DFT results

r2SCAN gives AuCu3-type Pd₃Sc a cell volume per atom of 16 A^3/atom. In the lab, it shows a volume of 15.63 Å³/atom (diffraction).
PBEsol predicts that rock-salt TiC (-0.8% isotropic strain within the (001) plane) has a ρ of 5.088 g/cm^3, a mean distance to the closest neighbouring atom of 2.129 Å, a distance from carbon to the closest atom in its first coordination shell of 2.129 Å, a longest C bond length in the first coordination shell of 2.155 Å and an ε⊥ (normal to the (001) plane) of 0.385 %. As measured, unstrained TiC (Fm-3m) has a density of 4.9 g/cm³ (whisker).
HSE06 predicts that PbAgCsF₆ in P312, trigonal has a computed band gap of 3.1 eV.
PBE predicts that NiMg₃O₄ in Pm-3m, cubic has a formation energy per atom of -2.2 eV atom⁻¹.
r²SCAN+rVV10 predicts that Bi₂U in P4/nmm, tetragonal has a ρ of 11.96 g/cm^3, an energy relative to the most stable decomposition products of -34 meV/atom, a cohesive energy per atom of 3.97 eV atom⁻¹ and a total DOS at the Fermi energy of 0.63 per eV per atom. In the lab, it shows a density of 12.38 g/cm³ (tetragonal).
PET-MAD, anharmonic (SCPH), static frequency at 300 K (on a structure that the potential relaxed and DFT didn't) predicts that PaNaO₃ in Im-3, cubic (temperature: 300) has a static SCPH frequency of the lowest zone-center optical mode at 300 K using an MLIP of 78 cm-1.
HSE06 predicts that CdZnS2 in P3m1 has a computed band gap of 2.6 eV.
r2SCAN gives L12 Pd₃La (-1.2% isotropic strain within the (001) plane) (remark: doubtful) a mean density of states in a window of roughly ±0.2 eV centred on EF of 0.230 states/eV per atom.
r²SCAN+rVV10 gives Ba5O2S3 in I4/mmm a ρ of 4.34 g/cm^3, an energy relative to the most stable decomposition products of 178 meV/atom and a cohesive energy per atom of 5.03 eV atom⁻¹.
r²SCAN+U gives CrNiF₆ in R-3, rhombohedral a total magnetic moment per atom of 0.0 μ_B/atom.
GLLB-SC gives BiAgTe₂ in P2₁2₁2₁, orthorhombic a computed minimum direct gap minus fundamental gap from GLLB-SC of 0.00 eV.
SevenNet-0+D3(BJ) (machine-learned potential) gives a sheet of GeAsSe in Pnna (1 layer) a cleaving energy of 0.4 J/m2.
r2SCAN predicts that Pt₂PaGd in Pmmn, orthorhombic has a cell volume per atom of 22 A^3/atom.
r²SCAN+rVV10 gives MoPoSe2 in P-6m2 a total magnetic moment per atom of 0.0 μ_B/atom.
r²SCAN+U predicts that Mn₃Zn₂O₈ in R-3m, rhombohedral has a ρ of 5.20 g/cm^3. Experiment gives Mn3Zn2O8 (ordered spinel) a density of 5.06 g/cm³ (X-ray density).
PBEsol gives Pd₂CaSi₂ in I4/mmm, tetragonal (remark: without LO-TO splitting) a highest optical phonon frequency at Γ of 398 cm-1.
VASP (PBEsol with hybrid band edges) predicts that GaAs, doped with 10^18.1 cm⁻³ Zn, grown at 600 °C with anion share 0.5 has a log₁₀ of the free-hole density nh in cm⁻³ of 18.04, a log10 of the compensating charge density in e/cm³ of 13.02 and a μ − μ_sat of -0.477 eV.
Our DFT code (PBE) predicts that a Σ5(210) W bicrystal with B and Be at the boundary has a GB energy of -1.62 J/m2, an embrittlement energy of -0.462 eV per solute and an excess volume per GB area ΔV/A of 0.837 Å.
r2SCAN gives BaSbBr in Pnma, orthorhombic a computed min. direct gap of 0.86 eV.
PBE+U predicts that SrLuFe4O7 in Cc has a largest local spin magnetic moment μ_spin of 4.170 Bohr magnetons.
r²SCAN+rVV10 gives Eu₂IF₃ in P-3m1, trigonal a total magnetic moment per atom of 2.3 μ_B/atom.
r2SCAN predicts that Mn₃Na₂Cl₈ in R-3m, rhombohedral has a ρ of 2.63 g/cm^3, an energy relative to the most stable decomposition products of -1 meV/atom and a cohesive energy per atom of 3.48 eV atom⁻¹.
PBEsol on HSE06 bands+SOC gives B1 MgS a directionally averaged electron mobility at 300 K of 141.8 cm2/V·s.
PBE gives BaScSn in P4/nmm a total magnetic moment per atom of 0.2 μ_B/atom.